DFT results

compound; symmetry; system; functional; remark; result; observed
LiTl₅Br₆; C2/m, #12; -; r2SCAN+rVV10; -; atomic volume 32.6 A^3/atom; -
Na₂CuNiF₆; P2₁/c, #14; -; HSE; -; calculated energy gap 4.46 eV; -
K₂Sc₂TiS₆; C2/m, #12; -; r²SCAN; -; "nearest-neighbour bond length d(Ti–S) 2.46 Å; nearest-neighbour bond length d(Sc–S) 2.58 Å; nearest-neighbour bond length d(K–S) 3.14 Å"; -
Mg₁₇Al₁₁Ge; Cm, #8; -; r²SCAN; -; "elastic modulus c11 101 GPa; elastic modulus c12 30.5 GPa; elastic modulus c13 29.4 GPa; elastic modulus c22 87.6 GPa; elastic modulus c23 44.4 GPa; elastic modulus c33 90.1 GPa"; -
ZrSe₅; Cmcm, #63; electrons; HSE06 + spin-orbit coupling; -; "S (900 K, doping 1e+18 cm⁻³) -29 μV K⁻¹; S (900 K, doping 1e+19 cm⁻³) -88 μV K⁻¹; S (900 K, doping 1e+20 cm⁻³) -170 μV K⁻¹; S (900 K, doping 1e+21 cm⁻³) -47 μV K⁻¹"; -
YP(100) (Fm3̄m) grown on Dy(101̄0) (P6₃/mmc); -; -; r2SCAN+rVV10; -; "work of separation 1.69 J/m²; shortest interatomic distance across the interface 2.67 Å; contact potential difference Φ(YP) − Φ(Dy) 0.619 eV"; -
InAlBP₃; P3m1, #156; -; MS0; -; electron effective mass m* 0.26 mₑ; -
CaGe2S3; P-3m1; -; SevenNet-0 (machine-learned potential); without LO-TO splitting; highest-frequency Γ mode without LO–TO splitting 255 cm-1; -
wakefieldite (yttrium vanadate); -; -; HSE; without LO-TO splitting; highest-frequency Γ mode without LO–TO splitting 938 cm-1; highest zone-centre phonon 891 cm⁻¹ (powder, FT-Raman)
Ag₂AlGaTe₄; P2₁, #4; -; PET-OMat-S (machine-learned potential); -; "shear modulus (VRH average) 14.70 GPa; Hill Young's modulus EH 38.30 GPa; highest Γ-point phonon frequency of the simulation cell 317.6 cm-1; mixing energy relative to AgGaTe₂ and AgAlTe₂ in the P21/c structure -0.217 meV/atom; ν_VRH 0.303; longitudinal wave velocity of the polycrystalline aggregate 3.075 km s⁻¹"; -
Rb2YScTe4; P2/m; Zr on Y's site; HSE; -; "(+1/0) level relative to the valence band maximum 1.22 eV; donor ionization energy (+1/0) 0.54 eV"; -
B19 TiPd; Pmma, #51; (100)-oriented surface, thickness t = 6.8 Å; EAM (force field); -; surface energy γ 1.39 J/m²; -